Calculated properties

formula & space group & case & experimental value & theory & remark & result \\
\hline
Ge3Te2Se & P3m1 & (10-10) surface, ending in GeTe over GeTe, from the bulk band edges & - & HSE & - & E$_{vac}$ − E$_{CBM}$ 3.97 eV \\
Ti2FeH2 & I4/mmm & - & - & HSE & - & mean density of states in a window of roughly ±0.2 eV centred on E$_{F}$ 0.149 states/eV per atom; Hill-averaged shear modulus G$_{H}$ 110.9 GPa; Hill-averaged Young's modulus 277.6 GPa; single-crystal elastic constant C11 386.8 GPa; single-crystal elastic constant C12 62.40 GPa; single-crystal elastic constant C13 114.6 GPa \\
delta-GaSe & P63mc & Br on Se's site, site 2a at 0 0 0.36, in the growth that favours it most & - & r2SCAN+rVV10 with HSE06 band edges & - & formation energy with the Fermi level at midgap 1.07 eV \\
Ag$_{2}$I$_{4}$Pb & C2/m & - & - & r²SCAN & - & lowest zone-center optical phonon frequency (negative if imaginary) 15.29 cm^-1; ε$_{∞}$ (isotropic average) 5.232; static refractive index n(0) averaged over directions 2.287 \\
B$_{10}$O$_{21}$Pb$_{6}$ & P-1 & $\mathrm{Ge_{B}}$, site 2i at 0.44 0.57 0.8 & - & r2SCAN with HSE06 band edges & - & ZPL for capture of a valence-band hole (initial charge state -2) 4.12 eV; d$_{FC}$ (hole capture, initial charge state -2) 1.14 eV; average phonon energy for hole capture in charge state -2 39 meV; classical barrier height E$_{b}$ for nonradiative h⁺ capture at q = -2 1.93 eV; emission maximum assuming radiative hole capture by a center of charge -2 2.97 eV; emission linewidth at room temperature for hole capture by the -2 charge state 0.62 eV \\
InPd$_{6}$Zn & P4/mmm & - & - & r²SCAN & - & unscreened Drude plasma energy 5.62 eV; smallest principal value of unscreened ħω_p 5.53 eV; −ε′/ε″ (633 nm) 0.42; total solar absorptance of an opaque surface 34 %; visible transmittance T$_{vis}$ at a film thickness of 10 nm 23 %; width of the photon-energy range with hyperbolic dispersion 0.00 eV \\
Ca$_{2}$Ni$_{5}$Zn$_{5}$ & Pmmm & - & - & r²SCAN & - & R(450 nm) 46 %; R(550 nm) 57 %; R(633 nm) 63 %; R(650 nm) 64 % \\
IrLaPRhSn & P4/nmm & 119Sn nuclear gamma resonance (NGR) spectrum & - & r²SCAN & - & isomer shift (IS) at the Sn site relative to CaSnO$_{3}$ or SnO$_{2}$ 1.72 mm/s; QS(Sn) 0.99 mm/s; main component V$_{zz}$ of the EFG tensor at Sn -11.9 ×10²¹ V/m²; EFG asymmetry parameter η at the Sn site 0.00 \\
MgMn$_{4}$Te$_{5}$ & I4/mmm & (001) surface & - & r2SCAN+rVV10 & - & E$_{vac}$ − E$_{VBM}$ 4.61 eV \\
CoFe$_{4}$Ga & P4/mmm & - & - & r²SCAN & - & optical dielectric constant (real part, 633 nm) -2.0; imaginary relative permittivity (2nk) at 633 nm 19 \\
NiFeO3 & R3 & - & - & r2SCAN+U and HSE06 & - & longitudinal e$_{max}$ 0.41 C/m2; maximum longitudinal piezoelectric coefficient d$_{33}$* 2.2 pC/N; highest piezoelectric d constant for shear deformation 4.4 pC/N; magnitude of the hydrostatic piezoelectric coefficient d$_{h}$ 0.5 pC/N; longitudinal piezoelectric g constant maximised over direction 15.9 mV m/N; largest electromechanical coupling k_t² 0.4 % \\
rhombohedral sulfur & - & at 2 GPa & S (R-3) at ambient pressure: highest zone-centre phonon 471 cm⁻¹ (183 K, Raman) & SevenNet-l3i5+D3(BJ) (machine-learned potential) & doubtful: it relaxed to a cell whose proportions differ from the given one's by over 8%; without LO-TO splitting & highest-frequency Γ mode without LO–TO splitting 501 cm^-1 \\
CaSiZn$_{3}$ & Imma & - & - & r²SCAN & - & ε$_{2}$^inter(3 eV) 21; ε$_{2}$^inter(5 eV) 6.3 \\
P41212 SiO2(100) on Ia-3 Sc2O3(110) & - & - & - & r2SCAN+rVV10 & - & minimum interfacial distance 1.63 angstrom \\
Al$_{5}$Rh$_{4}$Ru & P4/mmm & (101) surface, 11.7 Å film & - & vdW-DF-cx & - & mean density of states in a window of roughly ±0.2 eV centred on E$_{F}$ 0.432 states/eV per atom \\
H$_{7}$MgNdNi$_{4}$ & F-43m & - & - & r²SCAN & - & bulk modulus divided by modulus of rigidity 3.42; speed of longitudinal sound waves 5.14 km s⁻¹; speed of sound (transverse waves) 2.36 km s⁻¹; average acoustic velocity 2.66 km s⁻¹; Debye temperature 387 K; κ$_{min}$ 1.3 W/m·K \\